Computed values

- C14H18Cl2N2O2 in P-1: r2SCAN+rVV10 ΔE_f -0.25 eV/atom
- Pb2PaCl8 in C2/m: HSE06 calculated lowest direct bandgap 2.95 eV
- Ba2ScO3Br in P4/nmm: r2SCAN shear modulus 35.1 GPa, Young modulus 86.5 GPa, Poisson's ratio 0.23, ρ_calc 5.38 g/cm³, B 46.7 GPa, Ranganathan–Ostoja-Starzewski anisotropy index 1.3
- Li2MnCl5 in Cm: r2SCAN+U per-atom electron population of the occupied Mn(3d) states 5.1, normalized first moment of the occupied Mn 3d projected density of states about the VBM -3.30 eV, per-atom electron population of the occupied Cl(3p) states 5.6, normalized first moment of the occupied Cl 3p projected density of states about the VBM -1.61 eV
- ordered In0.25Al0.75Sb in P-43m, under 1 GPa: HSE06 calculated E_g^dir 1.508 eV
- La2Ga2Te in R-3m, (01-15) face, terminated by Ga over La: r2SCAN+rVV10 surface energy σ 0.92 J m-2
- Zr2Sn in Cmmm: PBEsol ΔE_f -0.53 eV/atom
- 6H-perovskite Ba3MgSb2O9: r2SCANh volume per atom 14.2 Å3/atom [experimental value: volume = 14.21 Å³/atom (diffraction)]